Simulation summary

Formula & Symmetry & Case & Theory & Result & observed \\
\hline
L10 PtZn & - & - & PBEsol & lowest Γ-point phonon frequency excluding acoustic modes (imaginary reported as negative) 159.6 1/cm; linear CTE α$_{avg}$ (300 K) 10.92 ppm/°C; Gruneisen gamma at room temperature 2.337; isobaric heat capacity C$_{p}$ at room temperature 49.24 J/(mol K); entropy (298.15 K) 74.80 J/(mol K) & - \\
H$_{3}$LuO$_{3}$ & P6$_{3}$/m & - & r2SCAN, harmonic & upper bound over lower bound of the lowest forbidden phonon frequency range (DFT-r2SCAN, 1 if there is none) 4.35; r2SCAN ZPE 166.1 meV per atom; harmonic vibrational entropy at 298 K from r2SCAN 104.3 J/(mol K) & - \\
Na2TaSbO6 & P21/c & element: Sb & r2SCAN, harmonic & upper bound over lower bound of the lowest forbidden phonon frequency range (DFT-r2SCAN, 1 if there is none) 1.19; r2SCAN ZPE 64.5 meV per atom; harmonic vibrational entropy at 298 K from r2SCAN 200 J/(mol K); Sb phonon band center from r2SCAN 255 1/cm; average force constant of the Sb atoms from the r2SCAN meta-GGA 594 N/m; square root of the one-axis MSD of antimony atoms at 0 K calculated with the r²SCAN functional 0.0269 Å & - \\
Mg2Si & Fm-3m & - & PBE & lowest Γ-point phonon frequency excluding acoustic modes (imaginary reported as negative) 255.7 1/cm; linear CTE α$_{avg}$ (300 K) 14.72 ppm/°C; Gruneisen gamma at room temperature 1.368; isobaric heat capacity C$_{p}$ at room temperature 68.94 J/(mol K); entropy (298.15 K) 77.70 J/(mol K) & linear thermal expansion coefficient = 14.8 10⁻⁶/K (CaF2 type), Grüneisen parameter = 1.17 (polycrystal, 295 K, macroscopic value from thermal expansion and calorimetry), heat capacity = 67.86 J/(mol K) (C1 type, 298 K), standard entropy = 81.6 J/(mol K) (298 K) \\
CrMoF6 & R-3 & - & harmonic phonons (r2SCAN+U, with PBE+U's Born charges) & average phonon frequency (r2SCAN+U) 313 1/cm; phonon ω$_{max}$ (r2SCAN+U) 682 1/cm; phonon zero-point energy E$_{ZP}$ from r2SCAN with a Hubbard U correction 58.2 meV per atom; r2SCAN+U harmonic constant-volume heat capacity at 298 K 161.6 J/(mol K) & - \\
CsCl-type RuSi & Pm-3m & - & PBEsol & linear CTE α$_{avg}$ (300 K) 7.961 ppm/°C; Gruneisen gamma at room temperature 2.248; isobaric heat capacity C$_{p}$ at room temperature 44.78 J/(mol K); entropy (298.15 K) 46.94 J/(mol K) & - \\
L12 Pt$_{3}$Y & Pm$\bar{3}$m & - & PBEsol & lowest Γ-point phonon frequency excluding acoustic modes (imaginary reported as negative) 124.0 1/cm; linear CTE α$_{avg}$ (300 K) 9.660 ppm/°C; Gruneisen gamma at room temperature 2.342; isobaric heat capacity C$_{p}$ at room temperature 100.12 J/(mol K); entropy (298.15 K) 155.84 J/(mol K) & - \\
Tl$_{6}$Tm & Fm$\bar{3}$m & - & PBEsol, quasi-harmonic to first order, at constant pressure, with the electrons' part, if any & constant-pressure heat capacity at room temperature calculated with PBEsol 181.3 J/(mol K) & - \\
body-centered cubic Li & - & - & PET-OMAD-S (machine-learned potential) & linear CTE α$_{avg}$ (300 K) 39.24 ppm/°C; Gruneisen gamma at room temperature 0.837; isobaric heat capacity C$_{p}$ at room temperature 23.41 J/(mol K); entropy (298.15 K) 28.10 J/(mol K) & linear thermal expansion coefficient = 45.1 10⁻⁶/K (298 K), Grüneisen parameter = 0.9 (298 K), heat capacity = 24.77 J/(mol K) (298.15 K), standard entropy = 29.1 J/(mol K) (298.15 K, evaluated compilation) \\
BiCa$_{2}$I & R$\bar{3}$m & - & a learned potential, harmonic, at constant volume, on a structure that the potential relaxed and DFT didn't & harmonic vibrational heat capacity at T = 298 K using a machine-learning force field (MLFF) 96.8 J/(mol K) & - \\
B1 NZr & - & at 10 gigapascals & LDA & linear CTE α$_{avg}$ (300 K) 4.758 ppm/°C; Gruneisen gamma at room temperature 1.644; isobaric heat capacity C$_{p}$ at room temperature 38.54 J/(mol K); entropy (298.15 K) 34.80 J/(mol K) & NZr (B1 (NaCl), Fm-3m) at ambient pressure: linear thermal expansion coefficient = 7.2 10⁻⁶/K; NZr (Fm-3m) at ambient pressure: standard entropy = 38.89 J/(mol K) (298 K); NZr (NaCl type, Fm-3m) at ambient pressure: heat capacity = 40.38 J/(mol K) (298.16 K) \\
IrPt & P4/mmm & - & PET-OMAD-S (machine-learned potential) & linear CTE α$_{avg}$ (300 K) 6.657 ppm/°C; Gruneisen gamma at room temperature 2.166; isobaric heat capacity C$_{p}$ at room temperature 48.68 J/(mol K); entropy (298.15 K) 73.66 J/(mol K) & - \\
BeLiSb & F$\bar{4}$3m & element: Sb & PBEsol, harmonic, at constant volume & harmonic C$_{v}$(298 K) from PBEsol 62.1 J/(mol K) & - \\
inverse perovskite AlCSc$_{3}$ & - & - & PBEsol & lowest Γ-point phonon frequency excluding acoustic modes (imaginary reported as negative) 186.2 1/cm; linear CTE α$_{avg}$ (300 K) 7.330 ppm/°C; Gruneisen gamma at room temperature 1.169; isobaric heat capacity C$_{p}$ at room temperature 108.50 J/(mol K); entropy (298.15 K) 116.60 J/(mol K) & - \\
Hf$_{4}$NZr$_{4}$ & P3m1 & - & PBEsol, quasi-harmonic to first order, at constant pressure & constant-pressure heat capacity at room temperature calculated with PBEsol 214.2 J/(mol K) & - \\
Al(OH)F$_{2}$·H$_{2}$O & Cmc2$_{1}$ & - & r2SCAN+rVV10, harmonic, at constant volume & C$_{V}$(298 K) from r2SCAN harmonic phonons 101.6 J/(mol K) & - \\